DFT results

With an estimate of Ce³⁺'s light (r²SCAN+U ΔSCF and a learned potential's force constants, scaled to measurement), we obtain for calcium carbonate (No. 2) a predicted energy of the 5d–4f luminescence of Ce³⁺ of 3.40 eV.